ferroelectric LiTaO3: calculated and measured properties

### C44
| source | value | notes |
|---|---|---|
| PET-OMAD-S (machine-learned potential) | 96.69 GPa | calculated |
| MACE-MPA-0 (machine-learned potential) | 86.71 GPa | calculated |
| vdW-DF | 69.06 GPa | calculated |
| SevenNet-l3i5+D3(BJ) (machine-learned potential) | 70.38 GPa | calculated |
| DFT-PBE | 85.73 GPa | calculated |
| PET-OMat-S (machine-learned potential) | 89.02 GPa | calculated |
| CHGNet 0.3.0 (machine-learned potential) | 67.22 GPa | calculated |
| DFT-PBEsol | 97.43 GPa | calculated |
| SevenNet-l3i5 (machine-learned potential) | 67.93 GPa | calculated |
| SevenNet-0 (machine-learned potential) | 74.83 GPa | calculated |
| PET-MAD-S 1.6 (machine-learned potential) | 91.5 GPa | calculated |
| DFT-r2SCAN | 95.62 GPa | calculated |
| DFT (LDA) | 102.5 GPa | calculated |
| MACE-MPA-0+D3(BJ) (machine-learned potential) | 96.31 GPa | calculated |
| measured | 94 GPa | trigonal, single crystal, constant electric field |
| measured | 95.14 GPa | 296 K, ultrasonic velocities |

### Direct gap
| source | value | notes |
|---|---|---|
| DFT-PBE | 3.80 eV | calculated |
| DFT (LDA) | 3.73 eV | calculated |
| PBE0 | 6.21 eV | calculated |
| DFT-r2SCAN | 4.35 eV | calculated |
| r2SCAN0, on the r2SCAN structure | 6.54 eV | calculated |
| LAK | 4.57 eV | calculated |
| mBJ | 5.13 eV | calculated |
| GW (G0W0@PBE) | 5.30 eV | calculated |
| GW (G0W0@r2SCAN) | 5.54 eV | calculated |
| rev-vdW-DF2 | 3.81 eV | calculated |
| DFT-PBEsol | 3.77 eV | calculated |
| DD-RSH-CAM with spin-orbit coupling, on the r2SCAN structure | 6.50 eV | calculated |
| RS-DDH | 5.55 eV | calculated |
| DFT-HSE06 | 5.44 eV | calculated |
| measured | 4.9 eV | smallest direct gap, 298 K |

### Static dielectric constant
| source | value | notes |
|---|---|---|
| DFT-HSE06 | 37.6 | calculated |
| DFT (LDA) | 38.12 | calculated |
| DFT-PBE | 43.38 | calculated |
| DFT-PBEsol | 40.47 | calculated |
| PBE0 | 37.4 | calculated |
| r2SCANh | 35.8 | calculated |
| DFT-r2SCAN | 37.4 | calculated |
| r2SCAN+D3(BJ)-ATM | 36.69 | calculated |
| measured | 43 | trigonal, single crystal |
| measured | 47 | 298 K |

### Young's modulus
| source | value | notes |
|---|---|---|
| DFT-r2SCAN | 226 GPa | calculated |
| SevenNet-l3i5 (machine-learned potential) | 179 GPa | calculated |
| r2SCAN+U | 226 GPa | calculated |
| DFT-PBE | 200.7 GPa | calculated |
| SevenNet-0 (machine-learned potential) | 178.3 GPa | calculated |
| r2SCAN+rVV10 | 233 GPa | calculated |
| vdW-DF | 185.1 GPa | calculated |
| DFT (LDA) | 232.4 GPa | calculated |
| CHGNet 0.3.0 (machine-learned potential) | 160.5 GPa | calculated |
| PET-MAD-S 1.6 (machine-learned potential) | 216.4 GPa | calculated |
| PET-OMAD-S (machine-learned potential) | 217.4 GPa | calculated |
| DFT-PBEsol | 222.3 GPa | calculated |
| SevenNet-l3i5+D3(BJ) (machine-learned potential) | 183.2 GPa | calculated |
| MACE-MPA-0+D3(BJ) (machine-learned potential) | 218.1 GPa | calculated |
| measured | 200 GPa | approximate value |

### Entropy at 300 K
| source | value | notes |
|---|---|---|
| PET-OMAD-S (machine-learned potential) | 92.3 J/(K mol LiTaO3) | calculated |
| DFT-PBEsol | 91.8 J/(K mol LiTaO3) | calculated |
| measured | 90 J/(mol K) | standard entropy, hexagonal, 298 K |

### Shear modulus
| source | value | notes |
|---|---|---|
| r2SCAN+U | 92.8 GPa | calculated |
| PET-OMat-S (machine-learned potential) | 85.22 GPa | calculated |
| DFT-r2SCAN | 93 GPa | calculated |
| SevenNet-l3i5 (machine-learned potential) | 71.49 GPa | calculated |
| PET-MAD-S 1.6 (machine-learned potential) | 89.01 GPa | calculated |
| vdW-DF | 74.85 GPa | calculated |
| DFT (LDA) | 94.89 GPa | calculated |
| PET-OMAD-S (machine-learned potential) | 89.33 GPa | calculated |
| MACE-MPA-0+D3(BJ) (machine-learned potential) | 89.64 GPa | calculated |
| CHGNet 0.3.0 (machine-learned potential) | 64.3 GPa | calculated |
| MACE-MPA-0 (machine-learned potential) | 83.36 GPa | calculated |
| DFT-PBEsol | 91.36 GPa | calculated |
| r2SCAN+rVV10 | 95 GPa | calculated |
| DFT-PBE | 82.08 GPa | calculated |
| measured | 92.02 GPa | trigonal, 298 K, Hill average of measured adiabatic single-crystal elastic constants |

### Heat capacity at 300 K
| source | value | notes |
|---|---|---|
| DFT-PBEsol | 96.4 J/(K mol LiTaO3) | calculated |
| PET-OMAD-S (machine-learned potential) | 96.65 J/(K mol LiTaO3) | calculated |
| DFT-r2SCAN | 96.5 J/(K mol LiTaO3) | calculated |
| measured | 99 J/(mol K) | heat capacity |

### Electronic dielectric constant
| source | value | notes |
|---|---|---|
| DFT-PBE | 5.075 | calculated |
| r2SCAN, on the structure from r2SCAN | 4.62 | calculated |
| r2SCANh | 4.4 | calculated |
| DFT-r2SCAN | 4.628 | calculated |
| DFT-PBEsol | 5.188 | calculated |
| r2SCAN+D3(BJ)-ATM | 4.637 | calculated |
| PBE0 | 4.29 | calculated |
| r2SCAN+D3(BJ) | 4.628 | calculated |
| HSE06, on the structure from r2SCAN | 4.33 | calculated |
| r2SCAN shifted to the HSE06 gap | 4.32 | calculated |
| DFT (LDA) | 5.116 | calculated |
| EV93 | 4.808 | calculated |
| r2SCAN, on the structure from HSE06 | 4.62 | calculated |
| DFT-HSE06 | 4.32 | calculated |
| measured | 4.73 | single crystal, at 500 nm, in the basal plane, square of index near 500 nm, not long-wavelength limit |

### C33
| source | value | notes |
|---|---|---|
| PET-OMat-S (machine-learned potential) | 262.2 GPa | calculated |
| DFT (LDA) | 284.8 GPa | calculated |
| SevenNet-l3i5+D3(BJ) (machine-learned potential) | 246.3 GPa | calculated |
| PET-MAD-S 1.6 (machine-learned potential) | 267.2 GPa | calculated |
| PET-OMAD-S (machine-learned potential) | 266.6 GPa | calculated |
| SevenNet-l3i5 (machine-learned potential) | 236.2 GPa | calculated |
| vdW-DF | 237.2 GPa | calculated |
| CHGNet 0.3.0 (machine-learned potential) | 211.5 GPa | calculated |
| MACE-MPA-0 (machine-learned potential) | 239.8 GPa | calculated |
| DFT-r2SCAN | 285.3 GPa | calculated |
| SevenNet-0 (machine-learned potential) | 230.4 GPa | calculated |
| DFT-PBE | 259.3 GPa | calculated |
| MACE-MPA-0+D3(BJ) (machine-learned potential) | 252 GPa | calculated |
| DFT-PBEsol | 275 GPa | calculated |
| measured | 271 GPa | single crystal, 298 K, constant electric field |
| measured | 276 GPa | 298 K |
| measured | 275 GPa | single crystal, 298 K |

### Lattice thermal conductivity at 300 K
| source | value | notes |
|---|---|---|
| PET-OMat-S+D3(BJ) (machine-learned potential) | 7.376 W/(m K) | calculated |
| DFT-r2SCAN | 6.7 W/(m K) | calculated |
| Boltzmann equation in PBEsol | 5.85 W/(m K) | calculated |
| Boltzmann equation in the hybrid HSE06, by the Boltzmann equation in HSE06 | 5.96 W/(m K) | calculated |
| DFT-PBEsol | 6.111 W/(m K) | calculated |
| PET-OMat-S (machine-learned potential) | 5.758 W/(m K) | calculated |
| Boltzmann equation in r2SCAN | 6.71 W/(m K) | calculated |
| measured | 4.4 W/(m K) | thermal conductivity, trigonal |